First-principles data

[DFT (r2SCAN)] CrMo3Zr2 [#166]: Zr 4d projected DOS at the Fermi level (states/eV per Zr atom) = 0.47, Mo 4d projected DOS at the Fermi level (states/eV per Mo atom) = 0.46, Cr 3d projected DOS at the Fermi level (states/eV per Cr atom) = 0.54
[DFT (r2SCAN)] CoMn2S4 [C2/m]: mean phonon frequency ⟨ω⟩ for Co atoms = 119 1/cm, mean phonon frequency ⟨ω⟩ for Mn atoms = 180 1/cm, mean phonon frequency ⟨ω⟩ for S atoms = 227 1/cm
[r²SCAN+rVV10] Bi2ZnTiO6 (bismuth zinc titanate) [#99]: Ti quadrupolar coupling magnitude = 6.59 MHz, highest zero-field quadrupole resonance frequency of the Ti nuclei = 1.41 MHz
[r²SCAN+rVV10] C6H18Cl2N18NiO4 [#143]: convex hull distance ΔE_hull = 424 meV per atom, cohesive energy per atom = 4.02 eV per atom, calculated density = 2.01 g/cc
[HSE06 with r²SCAN's spin-orbit shift] 2D heterostructure WSSe/WTeSe: calculated bandgap of WTeSe = 1.49 eV, calculated bandgap of WSSe = 1.90 eV
[DFT (r2SCAN)] ZnBa2TeO6 [#225]: wavenumber shift per unit pressure of the highest-lying mode = 6.4 cm-1/GPa, mode Grüneisen parameter γ of the highest optical phonon = 1.21, minimum Grüneisen coefficient of vibrational modes with wavenumbers of at least 50 cm-1 = 0.63, B0 = 133 GPa [experimental value: ZnBa2TeO6 (12-layer polytype, R-3m): bulk modulus 108 GPa (powder, synchrotron X-ray diffraction in a diamond anvil cell with neon)]
[r²SCAN with HSE06 band edges] ZnBaAsF [#129], V_{F}, in the growth that favours it most: defect formation energy E^f for a mid-gap Fermi level = 0.20 eV
[DFT (r2SCAN)] In2RhLa(001) surface [#63], In termination above LaRh: electron work function = 4.01 eV
[r²SCAN+U] Fe3BO3F3 [#176]: average on-site plus induced spin moment μs per Fe = 4 μB
[r²SCAN+rVV10] Ag3Ca2 [#71]: enthalpy of formation = -0.26 eV per atom
[DFT (r2SCAN)] Ni9Hf2Y [#166]: shortest Ni–Ni bond length = 2.38 Å, closest Hf–Ni contact distance = 2.74 Å, closest Y–Ni contact distance = 2.79 Å
[DFT (r2SCAN)] TbS2 (terbium disulfide) [#14], at 600 K: lattice contribution to the thermal conductivity = 1.5 W/(m K), isotopically pure κph = 1.5 W/(m K), lattice thermal conductivity including grain-boundary scattering (100 nm grains) = 1.2 W/(m K), phonon thermal diffusivity = 0.75 mm²/s, isochoric heat capacity per unit volume = 1.99 MJ/(m³ K), heat-capacity-weighted phonon–phonon linewidth in per cent of frequency = 4.4
[r²SCAN with spin–orbit coupling] Mg2La3Sb3O14 [#166], p-type carriers: absolute Seebeck coefficient S(T = 300 K) at doping level N = 1e+18 cm⁻³ = 663 uV/K, absolute Seebeck coefficient S(T = 300 K) at doping level N = 1e+19 cm⁻³ = 466 uV/K, absolute Seebeck coefficient S(T = 300 K) at doping level N = 1e+20 cm⁻³ = 282 uV/K, absolute Seebeck coefficient S(T = 300 K) at doping level N = 1e+21 cm⁻³ = 154 uV/K
[HSE06 with spin–orbit coupling] interface of MgZnO (Mg fraction 0.375) with CdZnO (Cd fraction 0.1875), (0001) orientation, at the in-plane lattice constant of ZnO: conduction band offset Ec(Cd0.1875Zn0.8125O) − Ec(Mg0.375Zn0.625O) = -0.994 eV, calculated bandgap of Mg0.375Zn0.625O = 3.341 eV, calculated bandgap of Cd0.1875Zn0.8125O = 1.915 eV
[DFT (r2SCAN)] Ca3Pd4Ge2 [C2/m]: Pd 4d electron count per atom (filled states) = 9.5, normalized first moment of the occupied Pd 4d projected density of states about EF = -3.26 eV, Ge 4s electron count per atom (filled states) = 1.6, normalized first moment of the occupied Ge 4s projected density of states about EF = -8.76 eV, Ge 4p electron count per atom (filled states) = 3.3, normalized first moment of the occupied Ge 4p projected density of states about EF = -2.96 eV
[r²SCAN+SOC] RuCu5 [P4/mmm]: volume = 11.9 Å3/atom
[r²SCAN with HSE06 band edges] Na3BP2 [#14], Si_{B}: no-phonon line energy for hole trapping by the defect in charge state -1 = 1.53 eV, E_rel (h⁺ capture at q = -1) = 0.65 eV, avg. phonon energy (h⁺ capture at q = -1) = 36 meV, lower bound on the Huang–Rhys factor S for hole capture in charge state -1 = 17.9, classical NMP hole-capture barrier (initial charge state -1) = 0.30 eV, vertical emission energy for radiative hole capture by the -1 state = 0.88 eV
[DFT (r2SCAN)] Pt4PdMnAs [#123]: lightness in the CIE L*a*b* color space = 83, CIELAB red-green coordinate a* = 1, CIELAB b* = 2, C* = 2
[DFT (r2SCAN)] CuRhY2 [#123]: DOS(EF) = 0.59 per eV per atom
[hybrid DFT (HSE06)] Ba2ZnN2 [I4/mmm]: calculated band gap = 1.28 eV
[r²SCAN+rVV10 and r²SCAN] SrLaAsTe [R3m]: strongest infrared line wavenumber = 141 1/cm, infrared intensity IIR of the strongest IR-active phonon = 750 km/mol, total intensity of the IR-active modes = 1200 km/mol, highest infrared-active longitudinal optical mode frequency = 197 1/cm
[DFT (PBEsol)] Al3Ru2 [#164] (remark: without LO-TO splitting): highest phonon wavenumber at q = 0 (without LO–TO splitting) = 372 1/cm
[DFT (r2SCAN)] AlGa3Pd4Sr2 [#115]: DOS(EF) = 0.50 per eV per atom
[DFT (r2SCAN)] α-quartz SiO2 [P3221], N on O's site next to Zr on Si's site: E(d = 3.53 Å) − E(nearest pair) for q = -1 (lowest found) = -0.61 eV, E(d = 3.62 Å) − E(nearest pair) for q = -1 (lowest found) = -0.88 eV
[hybrid DFT (HSE06)] Tc4V2Nb8O7 [#123]: calculated band gap = 0.00 eV
[DFT (r2SCAN)] Al4ScSr [#216]: mean net atomic charge of Sr from Bader analysis = 1.15 e, mean net atomic charge of Sc from Bader analysis = 1.37 e, mean net atomic charge of Al from Bader analysis = -0.63 e
[DFT (r2SCAN)] AlGa3Ca2 [#8]: real part ε1 of the complex permittivity for 633 nm light = 9.4, dielectric loss factor ε″ at 633 nm wavelength = 28
[hybrid DFT (HSE06)] AlIn3As2Sb2 [#35], -1% uniaxial strain along [010]: lowest optical phonon frequency at Γ (imaginary shown as negative) = 47.19 1/cm
[r²SCAN with HSE06 band edges] CuBi2SbO6 [#14], Sb_{Bi}: emission linewidth at 300 K for electron capture by the +1 charge state = 0.40 eV
[r²SCAN+rVV10] ZrTl2RbI8 [#2]: Rb 4p electron count per atom (filled states) = 6.0, normalized first moment of the occupied Rb 4p projected density of states about EF = -11.33 eV, Tl 6s electron count per atom (filled states) = 2.0, normalized first moment of the occupied Tl 6s projected density of states about EF = -4.89 eV, Tl 6p electron count per atom (filled states) = 1.0, Zr 4d electron count per atom (filled states) = 2.6
[hybrid DFT (HSE06)] Ba2GeS4 [#40]: calculated direct band gap = 3.893 eV
[hybrid DFT (HSE06)] Cs2PbCl6 (caesium hexachloroplumbate(IV)) [#164]: unit cell dimension a = 7.460 Å, cell parameter along the c axis = 6.386 Å, calculated density = 3.700 g/cc, nearest-neighbor distance averaged over all atoms = 2.801 Å